Values from experiment

When C4H4N3Cl (P21/c, 48 atoms per cell, 294 K, diffraction) is measured, the unit cell volume is 569.7 Å³, or 11.87 Å³ per atom. Researchers measured Tl2Ba2CaCu2O8 (I4/mmm, Z = 2) and found that its unit cell volume is 435.7 Å³, or 14.52 Å³ per atom.